First-principles data

When ZnCN₂ [I4̄2d, #122] is calculated with r2SCAN, the pressure derivative of the band gap is 35.3 meV/GPa, the computed derivative of the band gap with respect to ln V is -2.05 eV, the computed change in the smallest direct energy gap per unit volumetric strain is -1.88 eV and the bulk modulus (K) is 58.0 GPa. When YInO₃ [P6₃/mmc, #194] is calculated with r2SCAN (remark: has imaginary modes; without LO-TO splitting), the highest Γ-point phonon frequency is 633 cm-1. In experiments on YInO3 (P63cm), the highest zone-centre phonon is 611 cm⁻¹ (powder, 295 K, Raman). When La₂Pd₃AgZn₄ [P4̄m2, #115] is calculated with r2SCAN, the number of 4d electrons per silver atom in filled states is 9.8, the barycentre of the filled part of the Ag 4d band referenced to the Fermi energy is -5.26 eV, the number of 3d electrons per zinc atom in filled states is 10 and the barycentre of the filled part of the Zn 3d band referenced to the Fermi energy is -7.41 eV. When UFeSi [Pnma, #62] is calculated with r2SCAN, the density ρ is 10.77 g/cm³, the signed distance to the hull of all other phases (positive above) is -2 meV/atom, the atomization energy per atom is 5.29 eV atom⁻¹ and the electronic DOS g(EF) is 0.74 per eV per atom. We ran SOGGA on AuAg₂Zn [C2/m, #12] and found that its density of electronic states g(E) within roughly 0.4 eV on either side of the Fermi level is 0.287 states/eV per atom. When Cs₃Sr₂I₂Cl₅ [I4/mmm, #139] is calculated with r2SCAN + spin-orbit coupling, the spin-orbit-induced spin splitting in the valence band is 0.00 meV, the coefficient α of the SOC-induced valence-band spin splitting is 0.00 eV Å, the spin splitting of the conduction band is 0.00 meV and the coefficient α of the linear-in-k spin splitting in the conduction band is 0.00 eV Å. When La2Ni16Ga [R3m] is calculated with r2SCAN, the distance between the nearest nickel and gallium atoms is 2.32 angstrom, the shortest Ni–Ni distance is 2.37 angstrom and the distance between the nearest lanthanum and nickel atoms is 2.94 angstrom. We ran r2SCAN + spin-orbit coupling on holes in Ba5As2OS [Cmc21] (remark: The undoped crystal's own electrons and holes change the coefficient by 10 μV/K or more up to 10¹⁸ per cm³ at 900 K, and the second set's often at heavier doping and lower temperature too. Those values hang on the gap, and on giving electrons and holes the same relaxation time. r2SCAN usually makes a gap too narrow. HSE06 gives these bands a gap of 1.12 eV) and found that its peak relaxation-time-normalized power factor at 300 K is 3.9 ×10¹⁰ W/(m K² s), its peak relaxation-time-normalized power factor at 600 K is 8.3 ×10¹⁰ W/(m K² s) and its peak relaxation-time-normalized power factor at 900 K is 12 ×10¹⁰ W/(m K² s). We ran r2SCAN+rVV10 on Cu₁₅Si₄(100)/TaNi₂(001) and found that its work of separation per unit area is 3.88 J/m², its shortest interfacial contact distance is 2.15 angstrom and its contact potential difference is -0.47 eV. We ran r2SCAN on VMo₂Mn [F4̄3m, #216] and found that its density ρ is 9.008 g/cm³, its average nearest-neighbor distance ⟨dNN⟩ is 2.612 angstrom, its lattice constant a is 6.033 angstrom and its average nearest-neighbor distance at the 8-coordinate V site is 2.612 angstrom. When HfC(100)/AgI(100) is calculated with r2SCAN+rVV10 (remark: this method failed a lab check: work of separation), the work of separation per unit area is 0.732 J/m². When GdAuS2 [R-3m] is calculated with r2SCAN+rVV10, the E_hull is 112 meV/atom, the atomization energy per atom is 4.98 eV atom⁻¹, the density ρ is 6.42 g/cm³ and the formation energy per atom including spin-orbit coupling is -1.399 eV atom⁻¹. When Ti₅S₂ [C2/c, #15] is calculated with r2SCAN, the L* (CIELAB colour) is 80, the a* (CIELAB colour) is 0.00, the CIELAB b* is 3 and the colour coordinate C* (CIELAB) is 3. We ran r2SCAN+rVV10 on BaSr3Pt [I4mm] and found that its imaginary dielectric function ε2 (interband only) at 0.5 eV is 43, its imaginary dielectric function ε2 (interband only) at 0.75 eV is 39, its imaginary dielectric function ε2 (interband only) at 1 eV is 33, its imaginary dielectric function ε2 (interband only) at 1.25 eV is 23, its imaginary dielectric function ε2 (interband only) at 1.5 eV is 17 and its imaginary dielectric function ε2 (interband only) at 2 eV is 8.0. We ran r2SCAN+rVV10 on a (103)-oriented SrZnBi₂ surface [I4/mmm, #139] (terminated by Sr over Zn) and found that its vacuum work function is 2.95 eV. We ran r2SCAN on Cu₂NiS₃ [Cc, #9] and found that its Vzz(Ni) is -0.70 ×10²¹ V/m², its Ni-site field-gradient asymmetry parameter is 0.57, its Ni NQCC (absolute value) is 2.73 MHz and its frequency of the uppermost Ni NQR line is 1.44 MHz. When LuSe [P6₃/mmc, #194] is calculated with r2SCAN, the density ρ is 9.475 g/cm³, the average nearest-neighbor distance ⟨dNN⟩ is 2.785 angstrom, the lattice constant a is 3.890 angstrom, the length of lattice vector c is 13.59 angstrom and the average distance between Lu and its 6 nearest neighbours is 2.817 angstrom. We ran r2SCAN on substitutional carbon on the gallium site next to the hydrogen interstitial in wurtzite GaN [P6₃mc, #186] and found that its pairing energy ((C_{Ga}–Hᵢ)•• from C_{Ga}• + Hᵢ•, > 0 is attractive) is 1.70 eV and its pairing energy ((C_{Ga}–Hᵢ)× from C_{Ga}• + Hᵢ′, > 0 is attractive) is 2.86 eV. When SrPd₂S₃ [P4₁2₁2, #92] is calculated with r2SCAN (remark: elastically unstable), the elastic constant C11 is 38.4 GPa, the elastic constant C12 is 60.0 GPa, the elastic constant C13 is 51.7 GPa, the elastic constant C33 is 137 GPa, the elastic constant C44 is 7.8 GPa and the elastic constant C66 is 3.9 GPa. We ran HSE06 on a (100)-oriented Rb₃AuSn₄ surface [Pmmn, #59] (t_film = 10.6 Å) and found that its computed Eg (direct) is 0.403 eV. When CsAgSe [Cmcm, #63] is calculated with r2SCAN, the bandgap (r2SCAN, SOC not included) is 2.24 eV. We ran r2SCAN on Ru substituting for Ni at the NiSi(100)/Si(111) interface (sheet concentration of 1.3×10¹⁴ atoms/cm²) (remark: the contact is strongly strained; an idealized interface; this method failed its lab check) and found that its energy of segregation to the interface from within NiSi is -0.42 eV. When Ir₂NbGa [I4/mmm, #139] is calculated with r2SCAN, the distance between the nearest iridium and gallium atoms is 2.74 angstrom and the distance between the nearest iridium and niobium atoms is 2.74 angstrom. When LiCuZrSe₃ [P2₁/m, #11] is calculated with r2SCAN, the me* is 0.53 m_e. When Ni₃Ti₃Te₂O₁₆ [Cm, #8] is calculated with r2SCAN+U, the distance between the nearest nickel and oxygen atoms is 1.85 angstrom, the distance between the nearest titanium and oxygen atoms is 1.88 angstrom and the distance between the nearest tellurium and oxygen atoms is 1.90 angstrom. When CuAs₂O₄ [P4₂/mbc, #135] is calculated with PBE (remark: without LO-TO splitting), the highest Γ-point phonon frequency is 734 cm-1. In the lab, it shows a highest zone-centre phonon of 810 cm⁻¹ (micro-Raman). When HfFeGa [Amm2, #38] is calculated with r2SCAN, the computed band gap is 0.00 eV. We ran r2SCAN on Nb₂O₅ [P2₁/c, #14] and found that its net magnetization is 0.00 μ_B/atom. When Dy2Se2S [Pnma] is calculated with r2SCAN+rVV10, the density ρ is 7.38 g/cm³ and the signed distance to the hull of all other phases (positive above) is 13 meV/atom. When 1T-SnSe₂ [P3̄m1, #164] is calculated with optB88-vdW, the volume is 27.4 Å3/atom. As measured, SnSe2 (P-3m1) has a volume of 25.73 Å³/atom (diffraction). We ran RPBE on a (112)-oriented Pt₂HfSi surface [Cmcm, #63] and found that its adsorption energy of CO calculated with the RPBE functional is -0.939 eV. When Ra2LaPaO6 [Fm-3m] is calculated with r2SCAN, the distance between the nearest protactinium and oxygen atoms is 2.17 angstrom, the distance between the nearest lanthanum and oxygen atoms is 2.38 angstrom and the distance between the nearest radium and oxygen atoms is 3.22 angstrom.